Calculated properties

[r2SCAN+rVV10] GaGeTe (C2/m), uniaxial [100] strain of +0.75%: lowest optical phonon at the zone centre (negative if imaginary) = 41.35 cm⁻¹
[r²SCAN] amorphous silicon (density 2.285 g/cm³) (remark: a learned potential made the glass): static dielectric constant = 15.2
[r²SCAN] AgAuSrSnCl₆ (R3): mean electronic relative permittivity = 3.636, long-wavelength refractive index (mean over directions) = 1.907
[r2SCAN+rVV10] C2/m TaSb2(20-1) on R-3m Sb(0001): work of separation = 0.52 J/m², shortest distance across = 2.90 Å, contact potential = 0.61 eV
[r²SCAN] Au₄GaSn (Cmc2₁): states at the Fermi level = 0.35 per eV per atom
[HSE06] (110) Cs₃AlO₃ surface (P2₁/c), Cs termination above Cs, O (out of CsO), CsO, Cs, AlO, O, AlO, Cs, O (out of CsO) and CsO, from the bulk band edges: surface electron affinity = -0.51 eV
[r²SCAN] Ti2TaRu (P4/mmm): unscreened plasma energy of free electrons = 5.08 eV, least unscreened plasma energy over polarisations = 3.51 eV, lowest plasmon = 11.93 eV, sunlight absorbed by an opaque piece = 40 %, daylight through a 10 nm film = 17 %, width of hyperbolic range = 0.00 eV
[r²SCAN] Hg₂Ge₂AsP₃ (C2): net magnetic moment = 0.00 μB/atom
[DD-RSH-CAM] tilasite (CaMg(AsO₄)F), Mn on the Mg site: transition level above valence band (+2/+1) = 1.40 eV, transition level below conduction band (+2/+1) = 7.43 eV, transition level above valence band (+1/0) = 3.62 eV, transition level below conduction band (+1/0) = 5.22 eV
[r2SCAN+U shifted to the HSE06 gap] LiVO2 (C2/m): calculated onset above band gap = 0.63 eV, onset of direct absorption at 10 per μm = 3.01 eV, direct absorption at 589 nm = 0.00 per μm, efficiency of an ideal solar cell 0.5 μm thick by direct absorption = 3.3 %
[r2SCAN with HSE06 band edges] NaBS₂O₈ (P2/c), H interstitial, in the growth limit that most favours this defect: formation energy with Fermi level at valence band top (charge +1) = -2.03 eV, formation energy with Fermi level at valence band top (charge 0) = 2.94 eV, formation energy with Fermi level at valence band top (charge -1) = 7.41 eV
[r²SCAN] PdPtF6 (R-3): net magnetic moment = 0.25 μB/atom; vs measured: saturation moment per atom = 0.212 μB (LiSbF6 type, 4.2 K, magnetization vs 1/H)
[r2SCAN+rVV10] Ag3Cl8 (C2/m): spin polarisation of current = -97 %
[r2SCAN+rVV10] Ag2MgP2S6 (C2/c), at 300 K: cubic forces at classical thermal displacements percent of harmonic = 18, four phonon percent of heat carrying phonons scattering = 29, tunnelling percent of conductivity = 13
[r²SCAN] TaSb₂ (P4/nmm): calculated band gap = 0.00 eV; vs measured: TaSb2 (C2/m): band gap = 0 eV (a metal, no gap)
[r²SCAN] FeOsZn (P4/nmm): log moment slope with log volume = 0.62, hydrostatic bulk modulus = 165 GPa
[r²SCAN] Ni2CuSi4 (R-3m) (remark: metallic, and in good metals electrons carry most of the heat): bulk over shear modulus = 2.28, longitudinal sound speed = 6.75 km/s, transverse sound speed = 3.55 km/s, mean sound speed = 3.97 km/s, Debye temperature = 501 K, minimum lattice thermal conductivity = 1.4 W/(m K)
[r2SCAN+rVV10] hexagonal Pd₂Ge (10-10)/WC-type ZrTe (10-11) junction: shortest distance across = 2.65 Å, contact potential = 1.43 eV
[r²SCAN] Sc₂Mo₂Ge₂C (C2/m): electrons per atom (filled shells, Ge 4p) = 3.0, band centre from the Fermi level (filled shells, Ge 4p) = -3.38 eV, electrons per atom (filled shells, C 2p) = 3.3, band centre from the Fermi level (filled shells, C 2p) = -3.85 eV
[r2SCAN+rVV10] MgZnTe2 (I-42d), (102) surface, ending in Te over Mg2Zn2Te2: surface energy = 0.45 J/m2
[PBEsol] Na3Sr3Sb2Bi (P-62m): lowest optical phonon at the zone centre (negative if imaginary) = 64.09 cm⁻¹
[r²SCAN] CdBeO₂ (Pna2₁): hole mass (along c) = 0.95 m_e, hole mass (along b) = 3.0 m_e, hole mass (along a) = 6.1 m_e
[r²SCAN] K3(BF4)F2 (Cmc21): energy above hull = 62 meV/atom, cohesive energy = 4.46 eV/atom, density = 2.42 g/cm³
[MACE-MPA-0 (machine-learned potential)] Ca₂ZrSnP₂N₂ (P2/m): volume = 18.1 Å³/atom
[r²SCAN] Cu4Au5Ga (P4/mmm): permittivity at 633 nm (ε1) = -14, permittivity at 633 nm (ε2) = 6.4
[HSE06+BSE] Na₂CaGeCl₆ (R3), at 1 GPa: binding energy of the lowest direct exciton = 0.839 eV, energy of the lowest bright exciton = 4.261 eV, refractive index at 589 nm with excitons = 2.022
[PBEsol+DMFT] (101) Ba₂Cu₃BiO₆ surface (P4/mmm), 3.7-Å-thick slab (remark: doubtful: the run may have ended in a false, metastable or unconverged electronic or spin state): largest lasting moment of a d shell in the paramagnet = 0.005 μB, largest instantaneous moment of a d shell = 0.211 μB, mass enhancement of the quasiparticles = 1.000
[r²SCAN] Ba₄Lu₂O₄(O₂)₃ (P2/c): net magnetic moment = 0.00 μB/atom
[r²SCAN] Sr₃CuAu (C2/m): volume = 33.8 Å³/atom
[r²SCAN] Cr2FeGaN (P4/mmm): net magnetic moment = 0.00 μB/atom
[r²SCAN] Ta₃NbS₆ (P6₃22): bulk modulus = 109 GPa
[r²SCAN] La2RhIn8 (P4/mmm), (113) surface, ending in 2 In over LaIn: work function = 3.75 eV